Simulation summary

Crystal; Space group; System; Method; Remark; Result; experiment
half-Heusler PtSbSc; -; -; r²SCAN; -; "vibrational entropy (50 K) 10.8 J/(mol K); vibrational entropy (100 K) 35.7 J/(mol K); vibrational entropy (200 K) 76.5 J/(mol K); vibrational entropy (298 K) 104.1 J/(mol K); vibrational entropy (600 K) 154.8 J/(mol K); vibrational entropy (1000 K) 192.6 J/(mol K)"; -
Mn4Pt5Rh4; No. 87; -; r²SCAN; -; "energy above hull 69 meV/atom; cohesive energy 5.27 eV/atom; states at Fermi level 0.85 per eV per atom; unenhanced Sommerfeld coefficient 25.9 mJ/(mol K²); density 14.23 g/cm³; formation energy with spin-orbit coupling -0.412 eV/atom"; -
Ag2AlInSe4; No. 82; -; r²SCAN+rVV10, harmonic, at constant volume; -; harmonic heat capacity at 298 K by r2SCAN 188.0 J/(mol K); -
VS2; R-3m; -; PBEsol+DMFT; -; electronic heat capacity coefficient γ 11.001 mJ/(mol K²); -
Rb2Al2Sb3; C2/m; -; r²SCAN+rVV10; -; "energy above hull 56 meV/atom; cohesive energy 2.91 eV/atom; states at Fermi level 0.21 per eV per atom; unenhanced Sommerfeld coefficient 3.50 mJ/(mol K²); density 4.13 g/cm³; formation energy with spin-orbit coupling -0.401 eV/atom"; -
BaPdGe3; I4mm; -; ab initio molecular dynamics (r²SCAN, at a learned potential's melting point); -; "heat of fusion by ab initio dynamics 108.0 kJ/mol; change of volume on melting 14.3 %; volume of the crystal at the calculated melting point, by ab initio dynamics 23.14 Å³ per atom; density of the melt at the calculated melting point, by ab initio dynamics 5.80 g/cm³; mean diffusion coefficient of the melt's atoms at the calculated melting point, by ab initio dynamics 1.4 10⁻⁵ cm²/s; density of states at the Fermi level of the melt at the calculated melting point, by ab initio dynamics 0.42 per eV and atom"; -
Heusler Au2HoIn; -; -; r²SCAN; 4f levels left out; "energy above hull 0.0 meV/atom; states at Fermi level 0.38 per eV per atom; unenhanced Sommerfeld coefficient 3.60 mJ/(mol K²); density 13.54 g/cm³; formation energy with spin-orbit coupling -0.790 eV/atom"; -
RhAg4Zn5; P4/mmm; -; r²SCAN; -; "energy above hull 42 meV/atom; cohesive energy 2.56 eV/atom; states at Fermi level 0.23 per eV per atom; unenhanced Sommerfeld coefficient 5.5 mJ/(mol K²); density 9.49 g/cm³"; -
In6MgZr; No. 123; -; r²SCAN; -; "energy above hull 59 meV/atom; cohesive energy 2.88 eV/atom; states at Fermi level 0.43 per eV per atom; unenhanced Sommerfeld coefficient 8.16 mJ/(mol K²); density 7.26 g/cm³"; -
Cs2GeLi2O4; No. 2; -; r²SCAN, quasi-harmonic to first order, at constant pressure, with the electrons' part, if any; -; heat capacity at constant pressure at 300 K by r2SCAN 181.8 J/(mol K); -
CrB2; R-3m; double counting: fixed, bands: pbesol, kelvin: 600; PBEsol+DMFT at 600 K with a fixed double counting, paramagnetic; -; "paramagnet's gap by DMFT 0.0 eV; mass enhancement by DMFT 1.27; electronic heat capacity coefficient γ by DMFT, per formula unit 3.7 mJ/(mol K²); paramagnet's largest lasting local moment along one axis by DMFT 0.18 μB; largest instantaneous local moment along one axis by DMFT 1.88 μB"; CrB2 (P6/mmm): band gap = 0 eV (a metal, no gap), Sommerfeld coefficient = 12.99 mJ/(mol K²) (at a low temperature, from the heat capacity, on a single crystal)
GaIrLaO6; No. 163; -; r²SCAN; -; "isochoric heat capacity (50 K) 33.3 J/(mol K); isochoric heat capacity (100 K) 74.7 J/(mol K); isochoric heat capacity (200 K) 137.7 J/(mol K); isochoric heat capacity (298 K) 172.8 J/(mol K); isochoric heat capacity (600 K) 208.8 J/(mol K); isochoric heat capacity (1000 K) 218.7 J/(mol K)"; -
BiCaO6SrY; No. 2; -; r²SCAN; -; "isochoric heat capacity (50 K) 39 J/(mol K); isochoric heat capacity (100 K) 99 J/(mol K); isochoric heat capacity (200 K) 173 J/(mol K); isochoric heat capacity (298 K) 206 J/(mol K); isochoric heat capacity (600 K) 237 J/(mol K); isochoric heat capacity (1000 K) 245 J/(mol K)"; -
Cu11Rh; No. 12; -; r²SCAN; -; "energy above hull 4 meV/atom; cohesive energy 4.02 eV/atom; states at Fermi level 0.38 per eV per atom; unenhanced Sommerfeld coefficient 10.7 mJ/(mol K²); density 9.50 g/cm³"; -
PtCr2O6; Pnnm; -; r²SCAN+U; -; "isochoric heat capacity (50 K) 12.6 J/(mol K); isochoric heat capacity (100 K) 45.9 J/(mol K); isochoric heat capacity (200 K) 117.0 J/(mol K); isochoric heat capacity (298 K) 160.2 J/(mol K); isochoric heat capacity (600 K) 204.3 J/(mol K); isochoric heat capacity (1000 K) 216.9 J/(mol K)"; -
(1 0 1)-oriented Ga2Ni4Sr surface; No. 140; t_film = 5.2 Å; PBEsol+DMFT; -; electronic heat capacity coefficient γ 17.822 mJ/(mol K²); -
Mg2Pd6Ag; P42/mnm; -; r²SCAN; -; "energy above hull 12 meV/atom; cohesive energy 3.85 eV/atom; states at Fermi level 0.38 per eV per atom; unenhanced Sommerfeld coefficient 8.19 mJ/(mol K²); density 9.50 g/cm³"; -
In3Te4; No. 166; -; r²SCAN+rVV10; -; "vibrational entropy (50 K) 71.4 J/(mol K); vibrational entropy (100 K) 159.6 J/(mol K); vibrational entropy (200 K) 270.2 J/(mol K); vibrational entropy (298 K) 337.4 J/(mol K); vibrational entropy (600 K) 458.5 J/(mol K); vibrational entropy (1000 K) 547.4 J/(mol K)"; -
NiRhSi; P4/nmm; -; r²SCAN; -; "energy above hull 37 meV/atom; cohesive energy 5.61 eV/atom; states at Fermi level 0.65 per eV per atom; unenhanced Sommerfeld coefficient 4.62 mJ/(mol K²); density 8.71 g/cm³"; -
CoPdPt3; No. 12; -; r²SCAN; -; "energy above hull 33 meV/atom; cohesive energy 5.26 eV/atom; states at Fermi level 0.98 per eV per atom; unenhanced Sommerfeld coefficient 11.55 mJ/(mol K²); density 17.09 g/cm³; formation energy with spin-orbit coupling -0.080 eV/atom"; -
C10H8MnN6O4S2; No. 2; -; r²SCAN+rVV10; -; "vibrational entropy (50 K) 53 J/(mol K); vibrational entropy (100 K) 140 J/(mol K); vibrational entropy (200 K) 288 J/(mol K); vibrational entropy (298 K) 412 J/(mol K); vibrational entropy (600 K) 725 J/(mol K); vibrational entropy (1000 K) 1029 J/(mol K)"; -
B2CoTi2; No. 65; -; r²SCAN; -; "energy above hull 25 meV/atom; cohesive energy 6.10 eV/atom; states at Fermi level 0.42 per eV per atom; unenhanced Sommerfeld coefficient 4.90 mJ/(mol K²); density 5.59 g/cm³"; -
Br4C2Ce4I; No. 12; -; r²SCAN+rVV10; -; "energy above hull 1 meV/atom; cohesive energy 5.19 eV/atom; states at Fermi level 0.15 per eV per atom; unenhanced Sommerfeld coefficient 4.0 mJ/(mol K²); density 5.51 g/cm³; formation energy with spin-orbit coupling -1.530 eV/atom"; -
ilmenite nickel(II) titanate (NiTiO3); -; -; r²SCAN+U; -; "vibrational entropy (50 K) 2.5 J/(mol K); vibrational entropy (100 K) 14.0 J/(mol K); vibrational entropy (200 K) 49.0 J/(mol K); vibrational entropy (298 K) 82.0 J/(mol K); vibrational entropy (600 K) 156.5 J/(mol K); vibrational entropy (1000 K) 217.0 J/(mol K)"; standard entropy = 85.8 J/(mol K) (298 K)